At the r²SCAN level, tetragonal BaPdIn6 (#123) shows a plasma frequency ωp of 5.1 eV, an rms electron speed at EF of 0.93 ×10⁶ m/s, a sum of the spin-up and spin-down DOS at the Fermi energy of 0.31 per eV per atom, a λep of 0.38, a transport EPC parameter of 0.37 and a median phonon energy weighted by α_tr²F(ω)/ω of 9.1 meV.
At the r²SCAN level, cubic HfTa3C4 (#221) shows a plasma frequency ωp of 7.4 eV, an rms electron speed at EF of 0.93 ×10⁶ m/s, a logarithmic moment ωln of the Eliashberg function of 21 meV, a ħω̄_2 of 38 meV, an electron-phonon coupling constant λ times mean square phonon energy of 1200 meV² and a phonon energy at 50% of the integrated e-ph coupling strength λ of 16 meV.
At the GGA-PBEsol level, L21 Co2CrAl shows a majority-spin plasma energy of 2.5 eV, a majority-spin density of states at the Fermi level of 1.29 per eV per atom, a majority-spin electron–phonon coupling constant λ of 0.57 and a transport EPC parameter in the majority spin channel of 0.78.
According to r²SCAN, trigonal LaMg2Sb2 (#164) has a plasma frequency ωp of 3.2 eV, an rms electron speed at EF of 0.54 ×10⁶ m/s, a sum of the spin-up and spin-down DOS at the Fermi energy of 0.40 per eV per atom, a λep of 0.44, a transport EPC parameter of 0.55 and a median phonon energy weighted by α_tr²F(ω)/ω of 7.4 meV.
At the r²SCAN level, trigonal TiNb3Ga2C2 (#156) shows a plasma frequency ωp of 3.5 eV, an rms electron speed at EF of 0.43 ×10⁶ m/s, a logarithmic moment ωln of the Eliashberg function of 23 meV, a ħω̄_2 of 35 meV, an electron-phonon coupling constant λ times mean square phonon energy of 410 meV² and a phonon energy at 50% of the integrated e-ph coupling strength λ of 23 meV.
At the PBEsol with spin–orbit coupling level, A15 V3Ir shows a plasma frequency ωp of 3.7 eV, an rms electron speed at EF of 0.34 ×10⁶ m/s, a sum of the spin-up and spin-down DOS at the Fermi energy of 0.61 per eV per atom, a λep of 0.34, a transport EPC parameter of 0.34 and a median phonon energy weighted by α_tr²F(ω)/ω of 28 meV.
According to PBEsol with spin–orbit coupling, hexagonal Ti4AuInN2 (#187) has a plasma frequency along the a axis of 3.0 eV and a ħω_p,c of 2.5 eV.
According to PBEsol with spin–orbit coupling, tetragonal HfPdPtAu (#119) has a plasma frequency along the a axis of 4.2 eV and a ħω_p,c of 5.4 eV.
At the PBEsol with spin–orbit coupling level, fluorite protactinium dioxide shows a plasma frequency ωp of 2.8 eV, an rms electron speed at EF of 0.19 ×10⁶ m/s, a sum of the spin-up and spin-down DOS at the Fermi energy of 1.10 per eV per atom, a λep of 0.35, a transport EPC parameter of 0.41 and a median phonon energy weighted by α_tr²F(ω)/ω of 42 meV.
At the PBEsol with spin–orbit coupling level, rhombohedral Bi3Se4 (#166) shows a plasma frequency ωp of 3.0 eV, an rms electron speed at EF of 0.51 ×10⁶ m/s, a sum of the spin-up and spin-down DOS at the Fermi energy of 0.38 per eV per atom, a λep of 0.70, a transport EPC parameter of 0.71 and a median phonon energy weighted by α_tr²F(ω)/ω of 12 meV.
At the r²SCAN level, D023-ZrGa3 shows a plasma frequency ωp of 4.9 eV, an rms electron speed at EF of 0.87 ×10⁶ m/s, a sum of the spin-up and spin-down DOS at the Fermi energy of 0.21 per eV per atom, a λep of 0.27, a transport EPC parameter of 0.27 and a median phonon energy weighted by α_tr²F(ω)/ω of 17 meV.
As measured, W (Im-3m) has a plasma energy of 6.2 eV (295 K, Drude fit) and an electron–phonon coupling constant of 0.28 (by McMillan's formula). According to r²SCAN, bcc tungsten has a plasma frequency ωp of 7.5 eV, an rms electron speed at EF of 0.97 ×10⁶ m/s, a sum of the spin-up and spin-down DOS at the Fermi energy of 0.37 per eV per atom, a λep of 0.26, a transport EPC parameter of 0.26 and a median phonon energy weighted by α_tr²F(ω)/ω of 20 meV.
According to GGA-PBEsol, orthorhombic FePd3Pt2 (#65) has a majority-spin plasma energy of 4.7 eV, a majority-spin density of states at the Fermi level of 0.33 per eV per atom, a majority-spin electron–phonon coupling constant λ of 0.18, a transport EPC parameter in the majority spin channel of 0.18, a plasma frequency of the minority-spin carriers of 3.2 eV and a minority-spin density of states at the Fermi level of 0.57 per eV per atom.
At the GGA-PBEsol level, Heusler Co2HfSn (#225) shows a majority-spin plasma energy of 3.1 eV, a majority-spin density of states at the Fermi level of 0.20 per eV per atom, a majority-spin electron–phonon coupling constant λ of 0.20 and a transport EPC parameter in the majority spin channel of 0.23.
At the r²SCAN level, HoB2C2 (P4/mbm) shows a plasma frequency along the a axis of 5.3 eV and a ħω_p,c of 5.4 eV.
According to r²SCAN, hexagonal Cu6ZnGe (#187) has a plasma frequency along the a axis of 6.5 eV and a ħω_p,c of 8.0 eV.